First-principles data

* CrS2 (Pa-3, #205): HISS largest local magnetic moment (spin contribution) 2.926 Bohr magnetons
* α-Cu2V2O7 (010) surface, t_film = 5.1 Å: DFT-PBEsol (remark: not the ground state; doubtful: the cell isn't fully relaxed) largest local magnetic moment (spin contribution) 0.497 Bohr magnetons
* SrFe2O6 (P-31m, #162): DFT (LDA) (remark: not the ground state) largest local magnetic moment (spin contribution) 2.188 Bohr magnetons
* Cs2MnF6 (P-3m1, #164), +2% biaxial (0001) strain at constant perpendicular cell length: DFT-PBEsol largest local magnetic moment (spin contribution) 2.701 Bohr magnetons, magnetocrystalline anisotropy K per atom (K > 0 for an easy axis) 0.009 meV atom⁻¹, MAE per unit volume (positive for easy-axis anisotropy) 0.076 MJ/m³, orbital magnetic moment of the most magnetic element -0.025 Bohr magnetons, strain energy Es 1.567 meV atom⁻¹, average in-plane stress (tensile positive) 1.215 GPa
* MnHgCl2 (C2/m): DFT-HSE06 largest local magnetic moment (spin contribution) 4.546 Bohr magnetons
* 1T-VSe2 (P-3m1): HISS (remark: doubtful: the cells may be in different spin or electronic states, so their differences needn't come from the stated change) largest local magnetic moment (spin contribution) 1.774 Bohr magnetons
* KGdPdO3 (C2/m): TASK largest local magnetic moment (spin contribution) 6.746 Bohr magnetons
* langasite-type Sr3Fe3Si2SbO14, 120° spin configuration: WC largest local magnetic moment (spin contribution) 3.975 Bohr magnetons, relative energy ΔE (FM start = 0) -51.48 meV per Fe atom; vs lab value: Sr3Fe3Si2SbO14 (P321): ordered moment 4.31 μB (for Fe, 1.8 K, neutron powder diffraction)
* Ru6CoNi3 (P4mm, #99), -3.6% (001) biaxial strain: DFT-PBEsol (remark: doubtful) largest local magnetic moment (spin contribution) 0.691 Bohr magnetons
* SrFe2S4 (I4/m, #87), keeping the BaFe2S4 lattice: DFT-PBEsol largest local magnetic moment (spin contribution) 2.211 Bohr magnetons
* NaTbO2 (I41/amd, #141), -0.5% (001) biaxial strain: PBEsol+SOC largest local magnetic moment (spin contribution) 5.739 Bohr magnetons, largest orbital moment magnitude on any atom 1.309 Bohr magnetons
* Zr3CrSe6 (R-3, #148): DFT-HSE06 largest local magnetic moment (spin contribution) 3.894 Bohr magnetons
* CrAsSiO (P4/nmm, #129): AM05 largest local magnetic moment (spin contribution) 3.326 Bohr magnetons
* RbKMnF6 (F-43m, #216), noncollinear tetrahedral spin configuration: DFT-HSE06 largest local magnetic moment (spin contribution) 2.883 Bohr magnetons
* Ca2CuF8 (C2/m, #12), +3% (010) biaxial strain: DFT-PBEsol largest local magnetic moment (spin contribution) 0.504 Bohr magnetons, strain energy Es 9.825 meV atom⁻¹, average in-plane stress (tensile positive) 4.359 GPa
* Cs2KCuF6 (Fm-3m): PBEsol+D3(BJ) largest local magnetic moment (spin contribution) 1.125 Bohr magnetons